In experiments on Nb3Ir (Pm-3n), the volume is 16.92 Å³/atom (diffraction). Calculations on cubic Nb3Ir (Pm-3n) with GGA-PBEsol yield a volume of 16.7 Å3/atom.

Experiment gives unstrained AgInO2 (R-3m) a volume of 14.63 Å³/atom (diffraction). Calculations on 3R-AgInO2 (+4.5% biaxial strain in the (0001) plane) with CHGNet 0.3.0 (machine-learned potential) yield a volume of 16.5 Å3/atom.

Measurements on Ti (Im-3m) find a volume of 17.68 Å³/atom (298 K, diffraction). With GGA-PBEsol, we obtain for beta-Ti a volume of 16.5 Å3/atom.

Experiment gives LiBr (Fm-3m) at ambient pressure a volume of 20.81 Å³/atom (diffraction). With PET-OMAD-S (machine-learned potential), we obtain for NaCl-type LiBr (at 5 GPa) a volume of 17.4 Å3/atom.

Calculations on trigonal GaAlBAs3 (P3m1) (+1% biaxial strain in the (11-20) plane) with DFT-LDA yield a volume of 19.8 Å3/atom.

Calculations on orthorhombic TaVB2 (Amm2) (no spin) with r²SCAN yield a volume of 10.2 Å3/atom.

With r²SCAN, we obtain for anti-PbCl2-type Cs2Se a volume of 44.8 Å3/atom.

Measurements on unstrained AlSb (F-43m) find a volume of 28.86 Å³/atom (diffraction). With GGA-PBEsol, we obtain for AlSb (F-43m) (+1.5% biaxial strain in the (001) plane) a volume of 29.6 Å3/atom.